Task: estimate the r2SCAN with HSE06 band edges result for a niobium substitutional on thorium (Nb_Th) in ThNF in R3̄m (remark: further charges may be stable).
Answer: ZPL for capture of a valence-band hole (initial charge state 0) 2.49 eV, E_rel (h⁺ capture at q = 0) 0.72 eV, average vibrational quantum for hole capture by a center of charge 0 75 meV, lower bound on the Huang–Rhys factor S for hole capture in charge state 0 9.6, classical NMP hole-capture barrier (initial charge state 0) 1.09 eV and free-to-bound emission peak (radiative hole capture, initial q = 0) 1.77 eV

Q: What does r2SCAN meta-GGA give for a neutral bismuth-site vacancy (V_Bi) in α-NbBiO₄ (Bi-rich)?
A: The formation energy before geometry optimization is 9.40 eV and the change in total magnetization is 1 μB.

Q: What does r2SCAN+rVV10 with HSE06 band edges give for Cr(110) in contact with NaCl(001)?
A: The ΦBn is 1.86 eV.

Task: estimate the HSE06 with spin-orbit coupling result for rhombohedral Sb₂Te₃.
Answer: HSE06+SOC band gap 0.02 eV and E_inv (HSE06, negative for inverted bands) -0.02 eV

Q: What does r2SCAN meta-GGA give for CuLi₄Br₅ in R3m?
A: The a-axis length is 4.098 Å and the cell length c is 50.26 Å.

Q: What does r2SCAN+U+rVV10 give for MoLiRbCl₆ in C2?
A: The Rb 4p orbital occupancy per atom is 6.0, the VBM-referenced center of mass of the occupied Rb 4p partial DOS is -9.10 eV, the Mo 4d orbital occupancy per atom is 4.4, the Cl 3p orbital occupancy per atom is 5.5 and the VBM-referenced center of mass of the occupied Cl 3p partial DOS is -2.04 eV.

Task: estimate the HSE06 with spin–orbit coupling result for the GaAs₀.₃₁₂₅P₀.₅₆₂₅Sb₀.₁₂₅/ZnSe heterojunction on Ge(110).
Answer: barrier height for holes going from GaAs₀.₃₁₂₅P₀.₅₆₂₅Sb₀.₁₂₅ to ZnSe 0.916 eV, calculated Eg(GaAs₀.₃₁₂₅P₀.₅₆₂₅Sb₀.₁₂₅) 1.558 eV and calculated Eg(ZnSe) 2.319 eV

Task: estimate the r2SCAN with HSE06 band edges result for a zinc-site vacancy (V_Zn) in ZnGeO₃ ilmenite (defect formation energy minimized over growth conditions) (remark: further charges may be stable).
Answer: defect formation energy E^f for a mid-gap Fermi level 2.54 eV

Q: What does r2SCAN with HSE06 band edges give for a phosphorus substitutional on sulfur (P_S) in tetragonal In₂S₃ (Wyckoff position 16h (0, 0.02, 0.41))?
A: The zero-phonon line for electron capture in charge state 0 is 1.23 eV, the relaxation energy for electron capture in charge state 0 is 0.34 eV, the average phonon energy ⟨ħω⟩ for electron trapping at a defect of charge 0 is 27 meV, the lower bound on the HR factor for electron capture at charge 0 is 12.4, the classical electron capture barrier ΔEb (initial charge 0) is 0.59 eV and the PL band maximum ħω_max for radiative capture of a CBM electron in charge state 0 is 0.89 eV.

Task: estimate the HSE06 with spin–orbit coupling result for electrons in Ag2ZnSnS4 in I-4.
Answer: Seebeck coefficient S at T = 900 K and doping concentration 1e+18 cm⁻³ -428 uV/K, Seebeck coefficient S at T = 900 K and doping concentration 1e+19 cm⁻³ -237 uV/K and Seebeck coefficient S at T = 900 K and doping concentration 1e+20 cm⁻³ -89 uV/K

When Sb2Se3 (orthorhombic, Pbnm setting, Pnma) is measured, the surface ionisation energy is 5.13 eV ((100) face, XPS valence band edge and secondary electron cut-off).
Q: What does HSE06 hybrid DFT give for rhombohedral Sb₂Se₃ (0001) (terminated by Se over Sb, from the bulk band edges)?
A: The surface ionization potential is 5.23 eV.

Task: estimate the r2SCAN+rVV10 result for the MgF₂(110)/Lu₂SiO₅(101̄) interface.
Answer: work of separation 1.12 J m-2, shortest film–substrate distance 2.00 Å and dipole potential step across the interface 0.657 eV

Q: What does r2SCAN meta-GGA give for Pt₄PdBa₂As₃ in P4̄m2?
A: The formation energy from the elements is -0.74 eV atom⁻¹.

Q: What does r2SCAN meta-GGA give for MnLuSi in Pnma?
A: The formation energy from the elements is -0.66 eV atom⁻¹.

Task: estimate the DFT (PBEsol) result for WC-type ZrS in P-6m2 (-1% biaxial strain in the (10-10) plane).
Answer: lowest optical phonon frequency at Γ (imaginary shown as negative) 328.7 cm⁻¹

Q: What does r2SCAN meta-GGA give for Pt₆PdFe in P4/mmm?
A: The C11 is 321 GPa, the C12 is 211 GPa, the C13 is 206 GPa, the C33 is 332 GPa, the C44 is 102 GPa and the C66 is 112 GPa.